Simulation summary

r2SCAN predicts that AuRhHf2 (P4/mmm, tetragonal) has a unscreened plasma energy of free electrons of 5.64 eV, a least unscreened plasma energy over polarisations of 3.80 eV, a lowest plasmon of 12.41 eV, a plasmonic quality −ε1/ε2 at 633 nm of 1.0, a sunlight absorbed by an opaque piece of 36 % and a daylight through a 10 nm film of 50 %. r2SCAN gives Pd6La2Si (P-3m1, trigonal) an electrons per atom (filled shells, La 5d) of 2.0, a band centre from the Fermi level (filled shells, La 5d) of -3.05 eV, an electrons per atom (filled shells, La 4f) of 0.2, a band centre from the Fermi level (filled shells, La 4f) of -2.63 eV, an electrons per atom (filled shells, Pd 4d) of 9.3 and a band centre from the Fermi level (filled shells, Pd 4d) of -3.32 eV. OFR2 gives C15b Ni5Zr a formation energy of -0.3 eV per atom. Experimentally, Ni5Zr (F-43m) has a formation enthalpy of -209.9 kJ/mol (powder, calorimetry). r2SCAN predicts that Bi4Pt3Rh (P2/m, monoclinic) has an absorption of a small sphere in water (400 to 700 nm) of 17 μm²/μm³ and an absorption of a small sphere in water (700 to 1350 nm) of 3.3 μm²/μm³. PBEsol+DMFT predicts that AlCrTi4N2 (P-6m2, hexagonal) has a largest lasting moment of a d shell in the paramagnet of 3.038 μB and a largest instantaneous moment of a d shell of 3.466 μB. r2SCAN gives ordered Zr0.5Ti1.5Pd (P4mm, tetragonal) a resistivity times mean free path along worst axis of 22.4 ×10⁻¹⁶ Ω m². r2SCAN gives stannite SnZnCu2S4 (+2.25% strain applied along the [110] axis) a volume of 20 Å³ per atom. When unstrained SnZnCu2S4 (I-4) is measured, the volume is 20.02 Å³/atom (293 K, diffraction). r2SCAN predicts that GaSc2C MAX phase has a reflectance (450 nm) of 41 %, a reflectance (550 nm) of 50 %, a reflectance (633 nm) of 55 % and a reflectance (650 nm) of 56 %. r2SCAN predicts that Ru7Zr4Ge6 (Im-3m, cubic) has a reflectance (450 nm) of 51 %, a reflectance (550 nm) of 61 %, a reflectance (633 nm) of 59 % and a reflectance (650 nm) of 58 %. PBEsol predicts that GaAl2PO7 (Cm, monoclinic) has a formation energy of -2.6 eV per atom. r2SCAN predicts that In7Ga2Bi2 (C2/m) has an electrons per atom (filled shells, Ga 4p) of 1.8, an electrons per atom (filled shells, Bi 6s) of 1.8, a band centre from the Fermi level (filled shells, Bi 6s) of -10.67 eV, an electrons per atom (filled shells, Bi 6p) of 2.9 and a band centre from the Fermi level (filled shells, Bi 6p) of -2.91 eV. r2SCAN predicts that Ba5B4O10F2 (C2/c) has a static dielectric constant of 12. r2SCAN gives InZr2Hf (P4/mmm, tetragonal) a volume of 22 Å³ per atom. r2SCAN+U gives NbTaCoO6 (P42nm, tetragonal) a distance to the next valence band of its spin of 0.00 eV. SevenNet-0 (machine-learned potential) predicts that ordered In0.5Al0.5S (R-3m, rhombohedral) has a formation energy of -0.7 eV per atom. r2SCAN+rVV10 gives C10H8ClN3O2 (P-1, triclinic) a nearest neighbours (C–Cl) of 1.74 Å.